Computed values

ThNF [R$\bar{3}$m], F vacancy (V$_{F}$) | HSE06 | ε(+1/0) − E$_v$ 2.10 eV | E$_c$ − ε(+1/0) 1.18 eV | ε(0/-1) − E$_v$ 2.91 eV | E$_c$ − ε(0/-1) 0.38 eV
Ta$_3$NbO$_{20}$As$_4$ [P2$_1$] | an optimally tuned hybrid with spin-orbit coupling | calculated band-gap energy 5.6 eV
Ca2AlMoO6 [P21/c], (001) surface, ending in 2 O over AlMo, from the bulk band edges | r2SCAN+U | surface ionization potential (IP) 5.0 eV
CoCa$_2$Ge$_2$ [C2/m] | r²SCAN | Ca 3d partial density of states at the Fermi level per eV per Ca atom 0.19 | Co 3d partial density of states at the Fermi level per eV per Co atom 0.67 | Ge 4s partial density of states at the Fermi level per eV per Ge atom 0.017 | Ge 4p partial density of states at the Fermi level per eV per Ge atom 0.25
AgYS$_2$ [P2/m] | r²SCAN | hole effective mass (harmonic mean over directions) 0.445 m₀
Si$_2$GeO$_6$ [C222] | SCAN (remark: doubtful: it includes the strain energy of another functional's geometry) | enthalpy of formation -2.6 eV per atom
VHf$_2$NaF$_{11}$ [C2/m] | HSE06 | largest unsigned sphere-projected magnetic moment among vanadium sites 2.29 μB
BiGaS$_4$ [Cmmm] | WC | wavenumber of the lowest-lying optical phonon at the Brillouin zone centre (negative if imaginary) -100.1 cm^-1
Au$_2$YLa$_2$ [P4/mbm] | r²SCAN | 5d orbital population per Au atom (occupied states) 9.5 | centroid of the occupied Au 5d PDOS (E$_F$ = 0) -5.03 eV
Sn$_4$PdNi$_3$Sr$_2$ [P$\bar{4}$m2] | r²SCAN | abs(C$_Q$) for Pd 75.5 MHz | highest ν$_{NQR}$(Pd) 22.7 MHz
ZnGaInO$_4$ [P2/m], vacancy–Zn defect pair (V$_{In}$–Zn$_{Ga}$), an ordered alloy | HSE06 (remark: Zn_Ga–v_In(0) can rearrange into a lower defect; the host may rearrange around Zn_Ga–v_In(0); Zn_Ga–v_In can rearrange into a lower defect) | total magnetisation (charge state 0) 2 μB
As1 La4 N1 Se2 [P2/m, #10] | r2SCAN+rVV10 | enthalpy of formation -1.9 eV per atom
antifluorite K$_2$O | rMS-RPBEl | atomic volume 24 Å3/atom; vs experimental value: volume 22.22 Å³/atom (diffraction)
WRb$_2$OCl$_5$ [I4mm] | r2SCAN+U+rVV10 | energy above the convex hull 0.0 meV/atom | ρ 3.86 g/cm³
NiV$_3$B$_5$ [Cmcm] | r²SCAN (remark: the magnetic order is undecided) | site magnetic moment (max.) 0.21 μB | μ$_{0M}$ 0.05 T | magnitude of the spin polarisation P at the Fermi energy 9 % | energy of the lowest non-ferromagnetic order relative to the ferromagnetic state 0.0 meV per magnetic atom
Al$_2$Pd$_2$O$_7$ [C2/m], (100) slab | r²SCAN | surface energy 0.6 J/m2
Mg3In5 [I4/mmm] | r²SCAN | imaginary dielectric function ε$_2$ (interband only) at 3 eV 5.3 | imaginary dielectric function ε$_2$ (interband only) at 5 eV 1.0
AlInCu$_2$S$_4$ [I$\bar{4}$], F at the S position (F$_{S}$) | HSE06 (remark: further charges may be stable) | ε(+1/-1) − E$_v$ 1.32 eV | E$_c$ − ε(+1/-1) 0.75 eV
ZrLi$_2$Cl$_6$ [R$\bar{3}$] | r2SCAN+D3(BJ)-ATM (remark: doubtful) | average electron effective mass 3.26 m₀
Cd$_3$GeCl$_8$ [R$\bar{3}$m] | r2SCAN+rVV10 | exfoliation energy 12.0 meV Å⁻² | E$_{exf}$ 51 meV/atom | IE (monolayer) 7.12 eV | single-layer electron affinity 3.53 eV
SnRh$_4$FeMg$_2$ [P4/mmm] | r²SCAN | product of resistivity and electron mean free path along the least favourable axis 21.7 ×10⁻¹⁶ Ω m² | spin polarization of the current 37 %
tetragonal Al2BiAs [I-42d], at 600 K | r2SCAN+rVV10 | phonon thermal conductivity along the a axis 8.6 W/m·K | lattice thermal conductivity along the b axis 8.6 W/m·K | phonon thermal conductivity parallel to c 7.5 W/m·K
melt-quenched amorphous SiAlO$_x$ (Si:Al = 77:23) | r2SCAN+rVV10 (remark: a learned potential made the glass; the cells have voids) | k$_{min}$(300 K) in the Cahill-Pohl model 1.1 W/m·K | high-temperature limit of the Cahill-Pohl minimum thermal conductivity 1.3 W/m·K | compressional wave velocity 6.02 km/s | transverse sound velocity 3.59 km/s
Be$_6$FeCr$_2$Nb$_4$ [R$\bar{3}$m] | r²SCAN | net magnetic moment μ 0.0 Bohr magnetons per atom
AuPd$_{15}$Ti$_4$ [P4/mmm] | r²SCAN | d$_{NN}$(Ti–Pd) 2.64 Å | d$_{NN}$(Pd–Au) 2.76 Å
Be3HgS4 [P-43m] | LDA | C44 50.04 GPa | Hill-averaged Poisson ratio 0.304 | aggregate compressional wave velocity V$_P$ 5.682 km/s | isotropic aggregate V$_S$ 3.016 km/s | Debye characteristic temperature from elastic data 395.8 K
ThCs$_2$Br$_4$F$_2$ [C2/m] | r2SCAN+rVV10 | electric field gradient V$_{zz}$ at Cs 4.57 ×10²¹ V/m² | quadrupole asymmetry parameter for cesium 0.57 | abs(C$_Q$) for Cs 0.379 MHz | highest ν$_{NQR}$(Cs) 0.078 MHz | electric field gradient V$_{zz}$ at Th -53.6 ×10²¹ V/m² | quadrupole asymmetry parameter for thorium 0.14
Bi$_2$AuK$_2$Cs$_3$ [R$\bar{3}$m] | PBEsol (remark: doubtful) | hole effective mass (harmonic mean over directions) 0.835 m₀
Hf$_2$N$_2$Se [Immm] | r²SCAN (remark: without LO-TO splitting) | ω$_{max}$(Γ) 684 cm^-1
Ti6ZnBi2 [P-62m] | r²SCAN | electric field gradient V$_{zz}$ at Zn -3.17 ×10²¹ V/m² | quadrupole asymmetry parameter for zinc 0.02 | abs(C$_Q$) for Zn 9.34 MHz | highest ν$_{NQR}$(Zn) 2.80 MHz | electric field gradient V$_{zz}$ at Bi 15.8 ×10²¹ V/m² | quadrupole asymmetry parameter for bismuth 0.01
NpCl$_4$ [I4$_1$/amd] | HSE06 | calculated smallest direct gap 2.75 eV
NaBa2BrO6 [Fm-3m], (311) surface | r²SCAN (remark: may be polar) | surface energy 0.9 J/m2